Calculated properties

According to rev-vdW-DF2, Rb2SrSnTe4 in I-42m has an average volume per atom of 38.7 Å^3/atom.
According to r2SCAN-L, HfZr2Mn3 in P-3m1 (no spin) (remark: doubtful: the average over energy may be far from the value at the Fermi level itself, and can even change the other way) has an average DOS within approximately ±0.4 eV of the Fermi level of 1.525 states/eV per atom.
According to r2SCAN+rVV10, C5H8S2 in P21/c has an avg. Bader charge (C) of -0.05 e, an avg. Bader charge (H) of 0.05 e and an avg. Bader charge (S) of -0.06 e.
According to r²SCAN, Sc5Si3 in P63/mcm has a maximum phonon frequency of 348 cm-1, an average phonon frequency ⟨ω⟩ of 221 cm-1, a θ_D (from mean phonon frequency) of 423 K, a largest phonon DOS gap of 0 cm-1, a zero-point vibrational energy (ZPVE) of 41.0 meV atom⁻¹ and a specific heat at constant volume at 298 K of 0.583 J g⁻¹ K⁻¹.
At the r²SCAN level, CaPd5Ga2 in Immm shows an absorption cross section per unit volume of a small sphere in water from 400 to 700 nm of 16 μm²/μm³ and an absorption cross section per unit volume of a small sphere in water from 700 to 1350 nm of 5.0 μm²/μm³.
According to r²SCAN, SrMg2Zn9 in R-3m has a density of electronic states at ε_F of 0.29 per eV per atom.
At the r²SCAN level, CoTi2Se4 in C2/m shows a Co 3d partial density of states at the Fermi level per eV per Co atom of 0.32, a Ti 3d partial density of states at the Fermi level per eV per Ti atom of 1.15 and a Se 4p partial density of states at the Fermi level per eV per Se atom of 0.11.
According to HSE06, a H interstitial defect in magnesium orthosilicate in P-3m1 has a (+/-) charge transition level above the VBM of 4.79 eV and a (+/-) charge transition level below the CBM of 1.88 eV.
According to PET-MAD-S 1.6 (machine-learned potential), Li2HfP2 in P-3m1 has a Hill-averaged shear modulus G_H of 56.48 GPa, a polycrystalline Young's modulus (Hill) of 133.2 GPa, a C11 of 156.3 GPa, a C12 of 37.24 GPa, a C13 of 32.01 GPa and a C33 of 115.2 GPa.
According to HSE06, InAl2P3 in Imm2 has a calculated direct band gap of 2.32 eV and a calculated band-gap energy (incl. SOC) of 2.19 eV.
According to r2SCAN+rVV10 with HSE06 band edges, a substitutional N impurity at the S site in AgScP2S6 in P-31c (in the growth regime where the defect forms most readily) (remark: further charges may be stable) has a defect formation energy with E_F halfway between the VBM and CBM of 1.50 eV.
According to r²SCAN, EuLuPd2 in P4/mmm has a minimum lutetium–palladium bond distance d_min of 2.90 angstrom and a minimum europium–palladium bond distance d_min of 3.20 angstrom.
At the r2SCAN+rVV10 level, MnC12N4H8Se2Cl2 in P-1 shows an average volume per atom of 12.1 Å^3/atom. When it is measured, the volume is 12.43 Å³/atom (100 K, diffraction).
At the r2SCAN+rVV10 level, C6H12N2O8S3Zn in P21 shows an elastic constant C44 of 13.0 GPa, an elastic constant C55 of 8.5 GPa, an elastic constant C66 of 11.4 GPa, an elastic constant C15 of -1.6 GPa, an elastic constant C25 of 1.0 GPa and an elastic constant C35 of 0.5 GPa.
According to r2SCAN+rVV10 with HSE06 band edges, a substitutional Pm impurity at the Cd site in ordered Mg0.5Cd0.5Te in R3m (in the growth regime where the defect forms most readily) (remark: further charges may be stable) has a defect formation energy with E_F halfway between the VBM and CBM of 1.22 eV.
At the r2SCAN+rVV10 level, La4S3 in R-3m shows a L* (CIELAB colour) of 66, an a* of 16, a CIELAB b* of 16 and a chroma (C*_ab) of 23.
At the r²SCAN level, TaMnPt2 in P4/mmm shows a μ_0M of 0.38 T and an electron spin polarisation at ε_F of -66 %.
According to r²SCAN, K2Hf3OF12 in R-3m (at 300 K) has a lattice thermal conductivity κ_L of an individual 100 nm crystallite along the a axis of 1.7 W/mK, a κ_L ∥ b (within one 100 nm grain) of 1.7 W/mK and an intragranular κ_lat along the c axis (grain size 100 nm) of 0.67 W/mK.
At the GGA-PBEsol level, CdAlGeN3 in P21 shows a ΔE_f of -0.54 eV atom⁻¹.
At the r2SCAN+rVV10 level, LaYS3 in Pnma (at 600 K) shows a phonon frequency below which 50% of the heat is carried of 47 cm-1 and a phonon frequency below which 90% of the heat is carried of 180 cm-1.
At the r2SCAN, for the best-conducting or the mean polarisation level, Sr3YO4 in Pm-3m shows a photon energy at which the imaginary part of the interband dielectric function reaches 1 (highest-conductivity polarization or polarization average) of 1.32 eV and a lowest plasmon energy (best-conducting or mean polarization) of 2.14 eV.
According to r²SCAN, LaCu6Au6 in Immm has a ΔE_f of -0.26 eV atom⁻¹.
According to r²SCAN, Fe3Ni2 in Pmna has a ΔE_f of -0.01 eV atom⁻¹.
At the MS0 level, ScHfTi2N4 in P2/m shows an average volume per atom of 10.5 Å^3/atom.
At the r²SCAN level, NiPtCuSn in F-43m shows a spectral reflectance R(λ) at 450 nm of 40 %, a spectral reflectance R(λ) at 550 nm of 50 %, a spectral reflectance R(λ) at 633 nm of 48 % and a spectral reflectance R(λ) at 650 nm of 49 %.
According to r²SCAN, the Mg3Rh3In (21-31) surface in R-3m has an E_surf of 1.63 J/m2.
According to r²SCAN, A15 Ta3Ge in Pm-3n has a tantalum 5d occupation number per atom of 4.1, an occupied Ta 5d band center relative to the Fermi level of -2.07 eV, a germanium 4s occupation number per atom of 1.3, an occupied Ge 4s band center relative to the Fermi level of -9.61 eV, a germanium 4p occupation number per atom of 3.0 and an occupied Ge 4p band center relative to the Fermi level of -3.76 eV.
At the LDA level, the Ag2CuAl4 (010) surface in Imm2 (film 9.6 angstroms in thickness) (remark: doubtful) shows an average DOS within approximately ±0.2 eV of the Fermi level of 0.408 states/eV per atom.
According to r2SCAN+rVV10, ordered Cs0.5Rb0.5AlI4 in R-3 has an energy above the convex hull of 15 meV atom⁻¹, a cohesive energy per atom of 2.87 eV atom⁻¹, a calculated density of 3.92 g/cm3 and an energy of formation including the spin-orbit interaction of -1.128 eV atom⁻¹.
According to r²SCAN, HfTi2N in Cmmm has an average on-site force constant of Hf of 181 N/m, an average on-site force constant of Ti of 227 N/m and an average on-site force constant of N of 237 N/m.
At the r²SCAN level, Y12Cu5Sn in Immm shows a ΔE_f of -0.25 eV atom⁻¹.
At the r2SCAN with HSE06 band edges level, the O self-interstitial in α-strontium orthophosphate (remark: further charges may be stable) shows a ZPL of the conduction-band-to-defect transition (initial charge state 0) of 3.99 eV and a reorganization energy for electron capture by the q = 0 defect of 3.97 eV.